Laboratory data

## Cr2P4O13 (P21/c, 76 atoms per cell, diffraction)
Experimental results
volume of the unit cell: 897.8 Å³

## CePdTl (Fe2P type, P-62m, 9 atoms per cell)
Experimental results
volume of the unit cell: 211 Å³

## PoO2 (fluorite type, Fm-3m, Z = 4)
Experimental results
volume of the unit cell: 179.1 Å³

## TiN (Fm-3m, 8 atoms per cell)
Experimental results
volume of the unit cell: 76.44 Å³

## SrMn5S6O24 (P-3, 108 atoms per cell, diffraction)
Experimental results
volume of the unit cell: 1387 Å³

## NdSi2Au2 (I4/mmm, 10 atoms per cell, diffraction)
Experimental results
volume of the unit cell: 186.3 Å³

## CuV2S4 (spinel, Fd-3m, 56 atoms per cell)
Experimental results
volume of the unit cell: 942.3 Å³

## Cs2PdF6 (cubic, Fm-3m, Z = 4, X-ray powder diffraction)
Experimental results
volume of the unit cell: 729 Å³

## Hg2Ru2O7 (cubic pyrochlore, Fd-3m, Z = 8, 300 K, powder XRD)
Experimental results
volume of the unit cell: 1061 Å³

## LiH3C6O2 (P21/c, Z = 4, 298 K, diffraction)
Experimental results
volume of the unit cell: 471.5 Å³

## C5H7O6N5 (P-1, Z = 2, 294 K, diffraction)
Experimental results
volume of the unit cell: 432.7 Å³

## Ba2LuPaO6 (Fm-3m, 40 atoms per cell, X-ray powder camera)
Experimental results
volume of the unit cell: 650.8 Å³

## TbFe6Sn6 (Cmcm, 52 atoms per cell, diffraction)
Experimental results
volume of the unit cell: 895.2 Å³

## KMnF3 (cubic, Pm-3m, Z = 1, single crystal, 192.4 K, X-ray Bond technique)
Experimental results
volume of the unit cell: 73.15 Å³

## BaEr2NiO5 (Immm, 18 atoms per cell, diffraction)
Experimental results
volume of the unit cell: 243.7 Å³

## Na2C2 (I41/acd, 32 atoms per cell, 10 K, powder X-ray diffraction)
Experimental results
volume of the unit cell: 576.1 Å³